[r²SCAN] intermetallic NiIr (space group P6_3/mmc, hexagonal): mass density = 16.35 g/cc, cohesive energy (E_coh) = 5.85 eV/atom, DOS at the Fermi level = 1.035 per eV per atom
[r2SCAN+U+rVV10] V3SeBr7 (space group Cm, monoclinic): largest atom-resolved magnetic moment = 1.87 μB, magnetic polarization J = 0.00 T, energy of the lowest non-ferromagnetic order relative to the ferromagnetic state = -4 meV per magnetic atom
[a learned potential, quasi-harmonic to first order, on a structure that the potential relaxed and DFT didn't] lanthanum palladium germanide La2Pd3Ge4 (space group Cmcm, orthorhombic): MLIP-predicted CLTE at T = 300 K, averaged over the three axes = 12.9 ppm/K, Grüneisen parameter γ at 300 K (MLIP) = 2.06, thermal pressure coefficient αK_T at 300 K (MLIP) = 4.15 MPa/K, MLIP-predicted coefficient of thermal expansion α_a at 300 K = 19.8 ppm/K, linear thermal expansion coefficient along the b axis at 300 K from a machine-learned potential = -1.3 ppm/K, linear thermal expansion coefficient α_c at 300 K calculated with a machine learning interatomic potential = 20.3 ppm/K
[r²SCAN] WNb (space group Pm-3m), on the lattice of WMo: density of electronic states g(E) within roughly 0.2 eV on either side of the Fermi level = 0.513 states/eV per atom, average Fermi velocity = 9.183 10⁵ m/s, direction-averaged ω_p = 8.853 eV, direction-averaged resistivity scaling figure of merit (ρ_0λ) = 6.404 10⁻¹⁶ Ω m²
[PW91] TiSiN2O (space group Cc, monoclinic), (010) facet, 5.8 Å thick: computed min. direct gap = 1.926 eV
[r2SCAN+rVV10] ThCCl (space group P-3m1, trigonal): computed direct band gap = 0.72 eV
[r²SCAN] cubic rubidium borohydride (space group F-43m, cubic): mean atomic volume = 14 Å3/atom
[DFT-LDA] hawleyite (cadmium sulfide), (001) in-plane biaxial strain of +4.5%, no out-of-plane cell relaxation: computed E_gap = 0.6 eV; vs experiment: unstrained CdS (zincblende, F-43m): band gap 2.4 eV (300 K, direct)
[r2SCAN+rVV10] protactinium gallium antimonide Pa2GaSb3 (space group P-4m2, tetragonal): heat of formation = -0.6 eV/atom
[r2SCAN+rVV10] aluminum tantalate (AlTaO4) (space group I4_1md, tetragonal): computed E_gap = 3.2 eV
[r2SCAN+rVV10] NbCI (space group Pmmn, orthorhombic): mass density = 5.59 g/cc, cohesive energy (E_coh) = 5.62 eV/atom, DOS at the Fermi level = 0.01 per eV per atom
[GW (G0W0@PBE)] BN (space group P-6m2), -2% biaxial strain in the (0001) plane: computed E_gap = 6.1 eV; vs experiment: unstrained BN (P-6m2): optical gap 6.04 eV (deep-UV cryogenic micro-photoluminescence of the exciton)
[GGA-PBE] HgPSe3 (space group C2/c, monoclinic): magnetization M = 0.0 Bohr magnetons per atom
[r2SCAN+rVV10] ordered PtGa1.5Al0.5 (space group Pn-3m, cubic): heat of formation = -0.7 eV/atom
[PBE+D3] Li3AgCl3Br (space group I4mm), +2% uniaxial strain along [110], other dimensions held: ΔE vs. the undeformed cell = 1.408 meV/atom, applied uniaxial stress (σ > 0 for tension) = 1.150 GPa
[HSE] Lu3O4I (space group P4/mmm): heat of formation = -3.2 eV/atom